1. MgSnVO3F3 in P21, monoclinic: r2SCANh calculated smallest direct band-gap energy E_g,dir 2.35 eV, mass per unit volume 4.90 g/cm3, energy above the convex hull of competing phases 14 meV per atom
2. MnSb2S4 in C2/m: r2SCAN+rVV10 calculated smallest direct band-gap energy E_g,dir 1.00 eV, calculated energy gap including spin-orbit interaction 0.89 eV [measured: MnSb2S4 (phase not stated): band gap = 1.0 eV (600 to 750 K, thermal gap, electrical conductivity)]
3. HgAs2O6 in P-31m: r²SCAN calculated smallest direct band-gap energy E_g,dir 2.23 eV, calculated energy gap including spin-orbit interaction 1.44 eV
4. SrTiV2O8 in C2/m, monoclinic: HSE06 calculated smallest direct band-gap energy E_g,dir 3.90 eV, calculated energy gap including spin-orbit interaction 3.82 eV
5. BaZnP2O7 in P-1, triclinic: GW (G₀W₀@r2SCAN) calculated smallest direct band-gap energy E_g,dir 7.88 eV, quasiparticle weight at the valence band maximum 0.80, quasi-particle pole strength at the conduction band bottom 0.86, calculated energy gap including spin-orbit interaction 7.88 eV, calculated lowest direct bandgap including spin-orbit interaction 7.88 eV
6. CH3KN2O in Pbca, orthorhombic: HSE06 calculated smallest direct band-gap energy E_g,dir 6.06 eV, calculated energy gap including spin-orbit interaction 6.06 eV
7. Fr2AcAgCl6 in Fm-3m, cubic: HSE06 calculated smallest direct band-gap energy E_g,dir 5.28 eV, calculated energy gap including spin-orbit interaction 4.57 eV, calculated lowest direct bandgap including spin-orbit interaction 5.24 eV
8. PaGeO4Cl in C2/m: HSE06 calculated smallest direct band-gap energy E_g,dir 4.16 eV, calculated energy gap including spin-orbit interaction 4.07 eV, calculated lowest direct bandgap including spin-orbit interaction 4.07 eV
9. CuSeF6 in P-1, triclinic: HSE06 calculated smallest direct band-gap energy E_g,dir 3.23 eV
10. iridarsenite (IrAs2): r2SCAN+D4 calculated smallest direct band-gap energy E_g,dir 1.23 eV
11. PbMnIrO6 in P-31c, trigonal: HSE06 calculated smallest direct band-gap energy E_g,dir 0.73 eV
12. K2AuPuO6 in I4/mmm, tetragonal: r2SCAN+U calculated smallest direct band-gap energy E_g,dir 0.99 eV, calculated energy gap including spin-orbit interaction 0.71 eV
13. Ag2Ni(BO3)2 in C2/m: HSE06 calculated smallest direct band-gap energy E_g,dir 1.32 eV
14. Fr2NaBiI6 in Fm-3m: HSE06 calculated smallest direct band-gap energy E_g,dir 3.28 eV, calculated energy gap including spin-orbit interaction 2.32 eV, calculated lowest direct bandgap including spin-orbit interaction 2.32 eV
15. C2H6S2 in P21/c: HSE06 calculated smallest direct band-gap energy E_g,dir 4.92 eV, calculated energy gap including spin-orbit interaction 4.88 eV
16. K3PdRh3O8 in R-3m, rhombohedral: HSE06 calculated smallest direct band-gap energy E_g,dir 2.02 eV, calculated energy gap including spin-orbit interaction 1.96 eV
17. SrNbO2N in I4/mcm, tetragonal: HSE06 calculated smallest direct band-gap energy E_g,dir 1.50 eV, calculated energy gap including spin-orbit interaction 1.42 eV [measured: band gap = 1.8 eV (perovskite, powder, UV-vis diffuse reflectance spectroscopy)]
18. Na4SnO4 in P-1: r2SCANh calculated smallest direct band-gap energy E_g,dir 3.59 eV, mass per unit volume 3.44 g/cm3, energy above the convex hull of competing phases 27 meV per atom
19. Cd3TeSe2 in P3m1: HSE06 calculated smallest direct band-gap energy E_g,dir 0.99 eV
20. demicheleite-(I) (BiSI) in Pnma, orthorhombic, on the r2SCAN+rVV10 structure: LAK calculated smallest direct band-gap energy E_g,dir 2.34 eV [measured: smallest direct gap = 1.63 eV (room-temperature photoluminescence peak)]
21. alpha-Cs3Sb2Cl9 in P321, trigonal: r2SCAN-L calculated smallest direct band-gap energy E_g,dir 2.59 eV [measured: Cs3Sb2Cl9 (orthorhombic beta phase, Pnma): optical gap = 2.86 eV (UV-vis absorption)]
22. C10H12ClNO3S in P-1, triclinic: r2SCAN+rVV10 calculated smallest direct band-gap energy E_g,dir 4.04 eV
23. Mg2Ge2SbP3 in C2, monoclinic: HSE06 calculated smallest direct band-gap energy E_g,dir 1.62 eV
24. Lu3CuO6 in P-1: HSE06 calculated smallest direct band-gap energy E_g,dir 2.34 eV, calculated energy gap including spin-orbit interaction 1.82 eV